PBEsol+DMFT at 600 K, paramagnetic run on VOCl2 in Imm2, double counting: following, kelvin: 600 finished: theoretical energy gap of the paramagnetic state from dynamical mean-field theory = 0.8 eV, maximum persistent local magnetic moment along one axis in the paramagnetic state (DMFT) = 1.1 μ_B, largest single-axis instantaneous local moment from dynamical mean-field theory = 1.67 μ_B
rev-vdW-DF2 run on WTe2 in R3m finished: mass density = 9.406 g/cm³, mean nearest-neighbour (NN) spacing = 2.743 Å, a = 3.555 Å, lattice constant c = 21.24 Å, average Te-site bond length (3 nearest neighbors) = 2.743 Å; vs measured: WTe2 (Pmn21): density 9.43 g/cm³
PBEsol on HSE06 bands+SOC run on BN in F-43m, +1.2% [001] uniaxial strain finished: orientation-averaged electron mobility at 300 K = 1103 cm² V⁻¹ s⁻¹, mean electron mobility transverse to the applied stress at 300 K = 961.0 cm² V⁻¹ s⁻¹, orientation-averaged mobility of holes at 300 K = 417.3 cm² V⁻¹ s⁻¹, hole mobility along the stress direction at 300 K = 449.9 cm² V⁻¹ s⁻¹, 300 K mobility of holes averaged over directions perpendicular to the stress = 401.0 cm² V⁻¹ s⁻¹; vs measured: BN (cubic, F-43m): hole mobility 500 cm²/(V s) (300 K, p-type, acceptor concentration 5e18 cm-3); unstrained BN (cubic, F-43m): electron mobility 200 cm²/(V s) (300 K)
r2SCAN+U run on MnPd3O4 in Pm-3n finished: mass density = 7.80 g/cm³, decomposition energy ΔE_d (compound minus competing phases) = 101 meV atom⁻¹
r²SCAN run on Ba3Ti2O7 in Fmm2 finished: static ε_r = 36
PBE0 run on zinc-blende AlAs in F-43m, -0.5% uniaxial strain along [001] finished: theoretical bandgap energy = 2.8 eV; vs measured: unstrained AlAs (F-43m): band gap 2.16 eV (approximate)
GGA-PBEsol run on MgZn3Se4 in Cm finished: hole effective mass (harmonic mean over directions) = 0.306 m₀, polycrystalline shear modulus in the Voigt-Reuss-Hill approximation = 22.88 GPa, VRH-averaged elastic modulus E = 60.87 GPa, ω_max(Γ) of the simulation cell = 310.5 cm⁻¹, ΔE_mix vs. P63mc ZnSe and P63mc MgSe = 13.21 meV atom⁻¹, Poisson's ratio (Hill) = 0.330
r²SCAN run on SrBeGe in P63/mmc finished: mass density = 4.25 g/cm³, decomposition energy ΔE_d (compound minus competing phases) = 30 meV atom⁻¹, cohesive energy = 3.61 eV per atom, Fermi-level density of states = 0.20 per eV per atom
r2SCAN+rVV10 run on ordered CuTe0.5Se1.5 in P63cm finished: mass density = 5.60 g/cm³, decomposition energy ΔE_d (compound minus competing phases) = 99 meV atom⁻¹, cohesive energy = 3.18 eV per atom
r2SCAN+rVV10 run on ScInF6 in P2/c finished: mass density = 4.07 g/cm³, decomposition energy ΔE_d (compound minus competing phases) = 7 meV atom⁻¹, cohesive energy = 5.08 eV per atom
PBE+D3(BJ) run on ordered W0.5Mo0.5SeTe in P-6m2, +1.2% equibiaxial strain in (0001) finished: strain energy = 3.498 meV atom⁻¹, average in-plane stress (σ_xx + σ_yy)/2 (tensile > 0) = 2.240 GPa
VASP (PBE-MBD) run on structure with chemical formula CClI(CH3)(CN) finished: magnitude of the lattice energy = 60.0 kJ/mol, molar volume V/n = 92.8 cm³/mol
r²SCAN run on Y2(CN2)3 in C2/m finished: static ε_r = 8
HSE run on Bi2S3, P on the S site (3-fold site) in a sheet, 4.76% P doping finished: theoretical largest E_g near the Fermi energy = 1.173 eV, theoretical electronic gap between occupied and empty levels = 0.321 eV, total spin moment m_s of the cell = 1 μ_B, maximum atom-resolved spin moment = 0.146 μ_B
r²SCAN run on anti-PbO-type CoSe finished: mass density = 5.92 g/cm³, decomposition energy ΔE_d (compound minus competing phases) = 94 meV atom⁻¹, cohesive energy = 3.84 eV per atom, Fermi-level density of states = 0.78 per eV per atom; vs measured: CoSe (P63/mmc): density 7.65 g/cm³ (288 to 298 K), cohesive energy 721 kJ/mol (heats of formation)
r²SCAN run on Y2PdIn in Fm-3m finished: volume per atom = 24 Å³/atom
HSE06@PBE run on ordered CdSe0.5Te0.5 in P3m1, (11-20) surface plane, d_slab = 4.5 Å finished: theoretical bandgap energy = 2.9 eV
r²SCAN run on Rb2GeCl2F4 in I4/mmm finished: magnetization M = 0.0 μ_B/atom
HSE06@PBE run on B2PN in Cm finished: theoretical bandgap energy = 2.0 eV
r²SCAN run on KNaFeO(PO4) in Pbcm finished: mass density = 2.66 g/cm³, decomposition energy ΔE_d (compound minus competing phases) = 16 meV atom⁻¹, cohesive energy = 4.90 eV per atom
r2SCAN+rVV10 run on MgCrO4·5H2O in P-1 finished: volume per atom = 9 Å³/atom; vs measured: volume 9.14 Å³/atom (296 K, diffraction)
GGA-PBEsol run on palladinite (PdO), at 5 gigapascals finished: polycrystalline shear modulus in the Voigt-Reuss-Hill approximation = 33.41 GPa, VRH-averaged elastic modulus E = 95.12 GPa, second-order elastic constant C11 = 264.6 GPa, second-order elastic constant C12 = 127.2 GPa, second-order elastic constant C13 = 199.2 GPa, second-order elastic constant C33 = 381.2 GPa
r2SCAN+rVV10 run on Hg2MoO4 in P2/c finished: magnetization M = 0.0 μ_B/atom
PBE+D3(BJ) run on 1T-HfS2, two-dimensional (2D) nanosheet, 3-layer stack finished: cleavage energy E_cl = 0.4 J m-2
r2SCAN+rVV10 with independent particles and r2SCAN+rVV10's gap run on SnAsI in P3m1 finished: independent-particle electronic dielectric constant = 9.23, polarization anisotropy of the absorption onset = 0.85 eV
rev-vdW-DF2 run on cooperite (PtS), -1.5% equibiaxial strain in (100) finished: theoretical direct band gap = 0.176 eV; vs measured: unstrained PtS (P42/mmc): optical gap 1.4 eV (at an unstated temperature, by diffuse reflectance)
r²SCAN run on RbHClF in Pmn21 (remark: without LO-TO splitting) finished: highest optical phonon frequency at Γ = 2619 cm⁻¹
r²SCAN run on Rh6PbGeAs3 in P-6m2 finished: volume per atom = 16 Å³/atom
SevenNet-0 (machine-learned potential) run on Hf2Pd in I4/mmm, (001) in-plane biaxial strain of +1%, no out-of-plane cell relaxation finished: minimum optical phonon frequency ω_min at the Γ point (imaginary modes negative) = 71.79 cm⁻¹
r²SCAN run on SrCdSi in P-6m2 finished: bulk modulus B = 47 GPa
r2SCAN+rVV10 run on Rb2PbSnPo4 in I-42m finished: bulk modulus B = 18 GPa
r²SCAN run on Co3Ni4H3 in R3 finished: mass density = 8.54 g/cm³, decomposition energy ΔE_d (compound minus competing phases) = 70 meV atom⁻¹, cohesive energy = 3.93 eV per atom, Fermi-level density of states = 0.57 per eV per atom